DFT results

Within HSE, RbGeCl₃ [P2₁/m, No. 11] is found to have an optical dielectric constant of 2.67, a lowest optical phonon frequency ω_opt(Γ) of 20 1/cm and a max. Gamma-point phonon frequency (incl. LO/TO splitting) of 334 1/cm.
Cu₅O₆ [C2/m, No. 12] was studied in r2SCAN+rVV10, where its ΔHf equals -0.71 eV per atom.
HgReCl₆ [R3, No. 146] was studied in HSE, where its theoretical Eg (direct) equals 2.59 eV and its ρ equals 4.04 g cm⁻³.
Sc₂Be₃P₄ [P6₃mc, No. 186] was studied in r²SCAN, where its ρ equals 2.85 g cm⁻³, its energy of cohesion equals 4.59 eV per atom and its electronic density of states at the Fermi level N(EF) equals 0.141 per eV per atom.
Within r2SCAN+rVV10, Cd(OH)Br [P6₃mc, No. 186] is found to have a ρ of 5.43 g cm⁻³ and an energy of cohesion of 3.16 eV per atom.
zinc-blende AlP [F-43m] was studied in r2SCAN+D4, where its atomic volume equals 20.3 A^3/atom.
Within r²SCAN, Rb₂W₄O₁₃ [P1, No. 1] is found to have a hydrostatic piezoelectric strain constant of 2.4 pC/N, a largest shear piezoelectric strain constant of 8.3 pC/N and a max. thickness-shear k² of 1.1 %.
Ti₃Ni₈In₅ [Pm3̄m, No. 221] was studied in r²SCAN, where its bulk modulus equals 154 GPa.
Within r²SCAN, FeRuO3F2 [P-1] is found to have a largest site-resolved magnetic moment of 3.65 μB, a saturation magnetization of 0.30 T and an energy of the lowest non-ferromagnetic order relative to the ferromagnetic state of 1 meV per magnetic atom.
Within GGA-PBEsol, YPt₂In [P6₃/mmc, No. 194] (wavelength: 633, thickness: 10) is found to have a lowest plasma energy ħω_p over all polarisations of 4.14 eV, an intermediate principal plasma energy normalized to the largest of 1, a reflectance at 633 nm of 50 %, a negative of the ratio of the real to the imaginary part of the permittivity at 633 nm of 0.17, a lightness L* of 75 and a red–green coordinate a* of 0.00.
CdPdO₂ [P4/mmm, No. 123] was studied in MACE-MPA-0 (machine-learned potential), where its lowest zone-centre optic mode frequency (negative when imaginary) equals -166.6 1/cm.
BiP₆F₃ [P1̄, No. 2] was studied in r2SCAN+rVV10, where its shear modulus equals 21 GPa and its Young's modulus equals 53 GPa.
Tl₂MnCl₅ [P4/mmm, No. 123] was studied in r2SCAN+U fit to orders, where its magnon bandwidth from energy mapping equals 29 meV, its Curie–Weiss temperature ΘCW from exchange parameters fitted to magnetic orderings equals -223 K, its magnon speed from a fit to the energies of magnetic configurations equals 21.3 km/s and its mean-field Néel temperature T_N from energy mapping equals 223 K.
ZrTi₂N₄ [R3̄m, No. 166] was studied in r²SCAN, where its theoretical Eg (direct) equals 1.10 eV.
Within LDA, nickeline (NiAs) [P6₃/mmc, No. 194] (-2% biaxial strain in the (0001) plane) (remark: doubtful) is found to have a Fermi-surface average of vF of 5.945 10⁵ m/s.
Within anisotropic Eliashberg theory in PBEsol, CuBe [Cmcm, No. 63] is found to have a critical temperature within the anisotropic Migdal–Eliashberg formalism of 0.0 K.
Within linear response in r2SCAN, YMgRh₄ [F4̄3m, No. 216] is found to have an electron-phonon coupling strength of 0.54.
NaNS₃ [R3̄c, No. 167] was studied in GGA-PBEsol, where its lowest zone-centre optic mode frequency (negative when imaginary) equals -52.00 1/cm.
Measurements on unstrained ZnSe (F-43m) find a volume of 22.76 Å³/atom (diffraction). ZnSe (-1% biaxial strain in the (001) plane) was studied in GGA-PBE, where its atomic volume equals 23.4 A^3/atom.
As measured, Zr2Ag (I4/mmm) has a volume of 21.08 Å³/atom (diffraction). Zr₂Ag [I4/mmm, No. 139] was studied in r²SCAN, where its atomic volume equals 21.3 A^3/atom.
Within DD-r2SCANH with spin-orbit coupling, GePBr₇ [R3m, No. 160] is found to have a theoretical bandgap energy of 4.34 eV.
When Ti2O3F (rutile, P42/mnm) is measured, the density is 4.26 g/cm³ (X-ray density, X-ray cell). Ti2O3F [P4/mmm] was studied in r2SCAN+rVV10, where its ρ equals 4.33 g cm⁻³, its signed distance to the hull of all other phases (positive above) equals 69 meV/atom, its energy of cohesion equals 6.57 eV per atom and its electronic density of states at the Fermi level N(EF) equals 0.22 per eV per atom.
Within r²SCAN, a Cr-for-Mo substitution in ordered W₀.₅Mo₀.₅S₂ [P6̄m2, No. 187] (1 in 4) (remark: doubtful: it includes the strain energy of another functional's geometry) is found to have an energy of substitution of 1.26 eV.
Experimentally, ZnTe (P63mc) has a band gap of 2.3 eV (nanostructure, micro-photoluminescence of single nanowires at room temperature). Within GGA-PBEsol, wurtzite ZnTe (-3.6% biaxial strain in the (0001) plane) is found to have a theoretical bandgap energy of 1.20 eV.